DFT results

Formula, Space group, Functional, Result, experiment
ordered Hg₀.₈Cd₀.₂Se₀.₂S₀.₈, C2, r2SCAN, theoretical least direct gap 1.44 eV, -
Li₂Cr₃RuO₈, P4₃32, r2SCAN+U, theoretical least direct gap 0.72 eV, -
WO₂I₂ (tungsten dioxydiiodide), Imm2, HSE06+D3, theoretical least direct gap 0.87 eV; density 6.43 g/cm³, WO2I2 (monoclinic): density = 6.39 g/cm³ (298 K)
ZrWMoO8, P3m1, HSE06, theoretical least direct gap 4.80 eV, -
Na₅LaW₄O₁₆, I4₁/a, HSE06, theoretical least direct gap 5.89 eV, -
H₂SiO, P2₁/m, r2SCAN, theoretical least direct gap 5.73 eV, -
Ag₂TiOF₄, Pnma, HSE06, theoretical least direct gap 3.85 eV, -
kawazulite (Bi₂Te₂Se), -, r2SCAN+D3, theoretical least direct gap 0.57 eV, band gap = 0.3 eV
KBiTi2O6, I4mm, HSE06, theoretical least direct gap 4.18 eV, "K0.5Bi0.5TiO3 (alloy, P4mm): optical gap = 3.01 eV (ceramic, direct, (αhν)^2 plot, UV-visible Tauc plot)"
CsLi₂BAs₂, I4/mmm, HSE06, theoretical least direct gap 2.28 eV, -
SrLaSn2As3, R3m, HSE06, theoretical least direct gap 0.20 eV, -
CsTl₄F₅, P1̄, r2SCAN, theoretical least direct gap 3.50 eV, -
CuInSiS₄, I4̄, HSE06, theoretical least direct gap 2.80 eV, -
LiAlSe₂ (lithium aluminum selenide), I4̄2d, HSE06, theoretical least direct gap 4.00 eV; density 3.41 g/cm³; energy above competing phases -91 meV/atom, "LiAlSe2 (Pna21): band gap = 3.6 eV (powder, optical band gap)"
CsPbAs, C2/m, HSE06, theoretical least direct gap 0.95 eV, -
Mn₂VCl₆, P3̄1m, PBE, theoretical least direct gap 1.23 eV, -
tetragonal bismuth oxyiodide, P4/nmm, HSE06+D3, theoretical least direct gap 2.60 eV; theoretical band gap with spin-orbit coupling 1.96 eV; density 8.40 g/cm³; energy above competing phases -55 meV/atom, "smallest direct gap = 1.94 eV (298 K, optical absorption), band gap = 1.71 eV (powder, optical absorption edge), density = 7.92 g/cm³"
KAlSbH, P3m1, HSE06, theoretical least direct gap 2.60 eV, -
Sr4HgSn2, R-3m, HSE06, theoretical least direct gap 0.99 eV, -
WO3, Fd-3m, HSE06, theoretical least direct gap 4.27 eV, "WO3 (P21/c): smallest direct gap = 3.5 eV (direct optical gap, photoelectrochemical)"
RbBiCo₂O₆, C2/m, HSE06, theoretical least direct gap 3.62 eV, -
CuMoO₄ (copper molybdate), I4₁/a, r2SCAN, theoretical least direct gap 0.92 eV, -
Cu₂BeBr₄, I4̄2m, HSE06, theoretical least direct gap 3.62 eV, -
Mn₃TiO₆, R3, r2SCAN+U, theoretical least direct gap 1.27 eV, -
Cu₂MoSe₄, I4̄2m, HSE06, theoretical least direct gap 1.72 eV, -
Rb₃TlF₆, Fm3̄m, r2SCAN0, theoretical least direct gap 7.31 eV; density 4.50 g/cm³; energy above competing phases 57 meV/atom, -
AgF2, C2/m, r2SCAN+rVV10, theoretical least direct gap 1.12 eV, "AgF2 (alpha-AgF2, Pbca): band gap = 2.2 eV (ceramic, spectroscopic ellipsometry)"
SbBr3, P31c, HSE06, theoretical least direct gap 3.24 eV, -
KLuF4, I41/amd, HSE06, theoretical least direct gap 8.92 eV, -
Cs₃Mg₂F₇, I4/mmm, HSE06, theoretical least direct gap 8.53 eV; density 4.65 g/cm³; energy above competing phases 39 meV/atom, -
Pt₃Sn₂Se₆, R3m, HSE06, theoretical least direct gap 1.54 eV; density 6.97 g/cm³; energy above competing phases 50 meV/atom, -
Tl3VS4, I-43m, HSE06, theoretical least direct gap 2.73 eV, optical gap = 1.8 eV (optical transmittance edge)